Compound & Symmetry & Case & Method & Remark & Result & observed \\
\hline
amorphous silicon barium aluminum boron oxynitride (Si$_{0.84}$Ba$_{0.06}$Al$_{0.05}$B$_{0.05}$O$_{0.27}$N$_{1.08}$) & - & - & r2SCAN+rVV10 & a learned potential made the glass & mean Born charge (Al) 2.86 e; mean Born charge (B) 1.97 e; mean Born charge (Ba) 2.74 e; mean Born charge (N) -2.36 e; mean Born charge (O) -2.00 e; mean Born charge (Si) 3.19 e & - \\
MgScTi & #129 & on the lattice of MgScZr & LDA & - & density of states within about 0.2 eV of the Fermi level 1.526 states/eV per atom & - \\
Cu$_{4}$Ge$_{2}$Se$_{3}$S$_{3}$ & #6 & - & PBEsol & - & formation energy -0.18 eV/atom & - \\
AuGeS & Pmn21 & at 600 K & r2SCAN & metallic, and in good metals electrons carry most of the heat; the lattice part leaves out scattering by electrons, so may be too high & lattice thermal conductivity 1.5 W/(m K); isotopically pure lattice thermal conductivity 1.5 W/(m K); lattice thermal conductivity in 100 nm grains 1.3 W/(m K); lattice thermal diffusivity 0.75 mm²/s; isochoric heat capacity 2.02 MJ/(m³ K); heat capacity weighted anharmonic linewidth percent of frequency 5.1 & - \\
Y$_{2}$Se$_{3}$ (yttrium(III) selenide) & #15 & - & r2SCAN+rVV10 & - & elastic constant (C11) 68.8 GPa; elastic constant (C12) 27.1 GPa; elastic constant (C13) 29.0 GPa; elastic constant (C22) 97.8 GPa; elastic constant (C23) 40.8 GPa; elastic constant (C33) 98.2 GPa & - \\
Sr3(BO3)2 & R-3c & - & r2SCAN & - & density 4.26 g/cm³; energy above competing phases -80 meV/atom; cohesive energy 6.26 eV/atom & - \\
La$_{3}$Ga$_{4}$Al$_{4}$ & #71 & - & r2SCAN & - & absorption of a small sphere in water (400 to 700 nm) 13 μm²/μm³; absorption of a small sphere in water (700 to 1350 nm) 4.0 μm²/μm³ & - \\
Y3Co2 & P-3m1 & - & r2SCAN & - & volume 21.7 Å³/atom & Y3Co2 (Pnnm): volume 22.86 Å³/atom (diffraction) \\